Simulation summary

r²SCAN+rVV10 with HSE06 band edges predicts that a WSi2N4/MoS2 van der Waals heterostructure (remark: this method failed a lab check: barrier for holes) has a ΔEv (MoS2 relative to WSi2N4) of -0.534 eV.

r²SCAN+rVV10 predicts that MnGa2TeSe3 [P1] has an average Mn Bader charge of 1.08 e, an average Ga Bader charge of 0.98 e, an average Te Bader charge of -0.55 e and an average Se Bader charge of -0.83 e.

r2SCAN gives ZnCa4O5 [I4, No. 79] a maximum polar-mode LO frequency ωLO of 580 cm-1.

r²SCAN + SOC predicts that Ti2ZrCrS6 [R3, No. 146] has an orbital contribution to the Zr magnetic moment with spins oriented along the a axis of -0.001 μ_B.

r²SCAN+rVV10 gives KFr3Se2 [P-4m2, No. 115] an E_above_hull of 69 meV atom⁻¹, a calculated density of 4.97 g/cm^3 and a spin-orbit-corrected formation energy per atom of -1.204 eV atom⁻¹.

r2SCAN gives Zn6NbSc [P4/mmm, No. 123] an interband contribution to ε2 at 3 eV of 12 and an interband contribution to ε2 at 5 eV of 15.

r2SCAN gives InLiCs2Cl6 [P-3m1, No. 164] ([1-100] axis strained by +1.5%, remaining dimensions unchanged) (remark: without LO-TO splitting) a top zone-centre optical mode of 340 cm-1. Experimentally, unstrained InLiCs2Cl6 (R-3m) has a highest zone-centre phonon of 321 cm⁻¹ (powder, Raman).

r2SCAN gives Ga2O5P [P-1, No. 2] (300 K) a 50% thermal conductivity accumulation frequency of 79 cm-1 and a 90% thermal conductivity accumulation frequency of 323 cm-1.

r2SCAN predicts that Ni2YB2C [I4/mmm, No. 139] has an average on-site harmonic force constant for yttrium of 153 N/m, an average on-site harmonic force constant for nickel of 189 N/m, an average on-site harmonic force constant for boron of 224 N/m and an average on-site harmonic force constant for carbon of 359 N/m.

r²SCAN+rVV10 predicts that In2Ag2Te3S [C2, No. 5] has a V/N of 31 Å3/atom.

r2SCAN gives GaZnMn2Ge2 [Cmcm, No. 63] a formation energy of -0.1 eV atom⁻¹.

r2SCAN predicts that NiHoP [P6_3/mmc, No. 194] has a mean Ho Bader volume of 15.0 Å3, a mean Ni Bader volume of 14.6 Å3 and a mean P Bader volume of 19.9 Å3.

r2SCAN gives the (20-25) surface of Pb6SrBa [R-3m, No. 166] a vacuum work function of 3.2 eV.

optB88-vdW predicts that RhCaO [P4_2/mmc, No. 131] (remark: doubtful: it includes the strain energy of another functional's geometry) has a formation energy of -1.5 eV atom⁻¹.

r2SCAN gives BaAsO2Cl [Cmcm, No. 63] an E_above_hull of 79 meV atom⁻¹, a cohesive energy (E_coh) of 4.57 eV atom⁻¹ and a calculated density of 4.64 g/cm^3.

GW (G0W0 from HSE06) predicts that C6H3I2NSe3 [P-1, No. 2] has a theoretical band gap of 1.9 eV.

r²SCAN + SOC predicts that PtNi4Co [Imma, No. 74] has a Co orbital moment for magnetization along the b axis of 0.080 μ_B, an orbital contribution to the Co magnetic moment with spins oriented along the a axis of 0.082 μ_B and an orbital contribution to the Pt magnetic moment with spins oriented along the a axis of 0.107 μ_B.

r²SCAN+rVV10 gives amorphous Si57Al16Mg16Sr11 oxide (remark: a learned potential made the glass; this method failed its lab check; its conductivities tend to be low) a κAF(600 K) of 1.07 W/mK.

r²SCAN+rVV10 gives AgSCl [Cm, No. 8] a number of electrons in occupied 4d states per Ag atom of 9.7, a centre of gravity of the occupied Ag 4d states with respect to the top of the valence band of -3.60 eV, a number of electrons in occupied 3p states per S atom of 4.2, a centre of gravity of the occupied S 3p states with respect to the top of the valence band of -3.90 eV, a number of electrons in occupied 3p states per Cl atom of 5.6 and a centre of gravity of the occupied Cl 3p states with respect to the top of the valence band of -2.77 eV.

r2SCAN gives Mn4NbTa5 [P4/mmm, No. 123] a DOS at EF with SOC of 0.39 per eV per atom and a cohesive energy Ec including the spin-orbit interaction of 5.77 eV atom⁻¹.

r2SCAN gives the (0001) surface of SnAuSm [P6_3mc, No. 186] (top layer Au, then Sn) a vacuum work function of 4.9 eV.

evGW@r²SCAN gives WAlLaO6 [P312, No. 149] a theoretical band gap of 5.6 eV.

r2SCAN gives the (100) surface of Ga4PdRhSr2 [Amm2, No. 38] (top layer Ga, then SrRh and, on the other side, top layer Ga, then SrPd) an averaged surface energy E_surf of 0.93 J/m^2 and a half the trace of the mean surface stress tensor (tensile positive) of 0.1 N/m.

RS-DDH predicts that cubic HfPbO3 has a theoretical Eg (direct) of 3.602 eV and a median energy of optical transitions of 7.378 eV. When HfPbO3 (perovskite, Pbam) is measured, the band gap is 3.4 eV (optical measurement).

r²SCAN with HSE06 band edges predicts that AuCu3 on InGaP2(001) (remark: this method failed its lab check) has an Ec − EF at the interface of 1.03 eV and an EF − Ev at the interface of 0.70 eV.

r2SCAN gives Al2La3O7 [I4/mmm, No. 139] a number of electrons in occupied 5d states per La atom of 1.3, a La 5d-band center vs. EF (occupied states) of -6.03 eV, a number of electrons in occupied 4f states per La atom of 0.3, a La 4f-band center vs. EF (occupied states) of -4.37 eV, a number of electrons in occupied 3p states per Al atom of 0.6 and an Al 3p-band center vs. EF (occupied states) of -8.14 eV.

r2SCAN predicts that PbPu3 [Pm-3m, No. 221] has a plasma frequency ωp of 2.31 eV, a vF,rms of 1.39 ×10⁵ m/s, a ρλ of 22.5 ×10⁻¹⁶ Ω m² and a spin polarization of the current of -18 %.

r²SCAN + SOC predicts that SnSrBa [Pnma, No. 62] (remark: The undoped crystal's own electrons and holes change the coefficient by 10 μV/K or more up to 10¹⁹ per cm³ at 600 K and up to 10²⁰ at 900 K, and the second set's often at heavier doping and lower temperature too. Those values, of which some even have their sign reversed, hang on the gap, and on giving electrons and holes the same relaxation time. r2SCAN usually makes a gap too narrow. HSE06 gives these bands a gap of 0.33 eV) has a relaxation-time-normalized electrical conductivity of the undoped crystal parallel to the c axis at 300 K of 0.0039 ×10¹⁸ per Ω m s, a relaxation-time-normalized electrical conductivity of the undoped crystal parallel to the c axis at 600 K of 0.23 ×10¹⁸ per Ω m s and a relaxation-time-normalized electrical conductivity of the undoped crystal parallel to the c axis at 900 K of 1.1 ×10¹⁸ per Ω m s.

r²SCAN shifted to the HSE06 gap gives Ga2MgBa2P4 [C2/m, No. 12] a theoretical absorption onset energy minus bandgap of 0.45 eV, a photon energy at which the direct absorption coefficient reaches 10 μm⁻¹ of 2.34 eV, an α_dir(589 nm) of 4.2 per μm and a theoretical maximum power conversion efficiency of a 0.5 μm thick solar cell from direct absorption of 18.0 %.

HSE06 + SOC gives AlInSb2 [P-4m2, No. 115] an intrinsic σ/τ at 600 K of 0.00013 ×10¹⁸ per Ω m s and an intrinsic σ/τ at 900 K of 0.0085 ×10¹⁸ per Ω m s.

r²SCAN+rVV10 gives NiP2Se7 [P-1] a largest local moment of 1.32 μ_B, a volume magnetization μ0M of 0.00 T and an energy by which FM order is favored over the best competing order of -59 meV per magnetic atom.

r2SCAN predicts that Sn2VTi8 [Immm, No. 71] has an EFG tensor eigenvalue Vzz for V of -5.90 ×10²¹ V/m², a vanadium electric field gradient (EFG) asymmetry parameter of 0.93, a magnitude of the V quadrupole coupling constant of 7.41 MHz, a highest NQR transition frequency for V of 1.44 MHz, an EFG tensor eigenvalue Vzz for Sn of 5.04 ×10²¹ V/m² and a tin electric field gradient (EFG) asymmetry parameter of 0.77.